Calculated properties

When SrPbO2 (Pmmn) is calculated with hybrid DFT (HSE06), the calculated direct band gap is 2.124 eV.

We ran PET-OMat-S (machine-learned potential) on Ti2HfN3 (Immm) and found that its lowest q = 0 optical phonon frequency ν_opt (minus sign if imaginary) is 145.7 cm-1.

When holes in Al2GeO4F2 (Pnma) is calculated with r²SCAN + spin-orbit coupling, the maximum PF/τ at 300 K is 7.4 ×10¹⁰ W/(m K² s), the maximum PF/τ at 600 K is 16 ×10¹⁰ W/(m K² s) and the maximum PF/τ at 900 K is 20 ×10¹⁰ W/(m K² s).

We ran r²SCAN+rVV10 on CdVO3 (Pnma) and found that its E_f is -2.17 eV atom⁻¹.

When the (001) surface of AgZn2AlTe4 (I-42m) (ending in half a plane of Zn over 2 Te) is calculated with r²SCAN+rVV10, the Zn surface-atom displacement along the outward normal, referenced to the slab center is -1.49 angstrom.

When Ni2UO2(PO4)2 (C2/m) is calculated with r²SCAN+U, the average net Bader charge per Ni atom is 1.43 e, the average net Bader charge per U atom is 3.17 e, the average net Bader charge per P atom is 3.90 e and the average net Bader charge per O atom is -1.38 e.

When Sc4CuIn3 (P4/mmm) is calculated with DFT (r2SCAN), the resistivity–mean free path product along the worst axis is 23.8 ×10⁻¹⁶ Ω m².

When zircon scandium vanadate (at a pressure of 6 GPa) is calculated with DFT (r2SCAN) (remark: without LO-TO splitting), the maximum zone-center phonon frequency (no LO-TO splitting) is 971 cm-1. Measurements on ScVO4 (I41/amd) at ambient pressure find a highest zone-centre phonon of 914.2 cm⁻¹ (powder, Raman).

When Br_S in Tl3SbS3 (R3m) is calculated with r²SCAN+rVV10 with HSE06 band edges (remark: further charges may be stable), the number of unpaired electrons in the +1 charge state is 0.00 and the number of unpaired electrons in the 0 charge state is 1.

We ran r²SCAN with HSE06 band edges on Al_Zn in Ag2CdZn3Ga2S8 (P1) (1a site at x = 0.99, y = 0.5, z = 0.76, growth conditions giving the lowest defect formation energy) and found that its formation energy E_f of the defect with charge +1 for a Fermi level at the top of the valence band is -1.23 eV, its formation energy E_f of the defect with charge 0 for a Fermi level at the top of the valence band is 1.40 eV and its formation energy E_f of the defect with charge -1 for a Fermi level at the top of the valence band is 4.65 eV.

We ran DFT (r2SCAN) on AgCrZrS4 (Imma) (T = 600 K) and found that its third-order anharmonic force in classically sampled thermal configurations as a percent of the harmonic force is 27, its four-phonon share of heat-carrying phonon scattering in per cent is 20 and its coherences' conductivity κC as a percentage of total lattice thermal conductivity is 23.

We ran DFT-PBEsol on CsAg2IBrCl (Amm2) (superlattice with 1/1 periodicity) and found that its mh* (harmonic average over directions) is 1.012 m_0.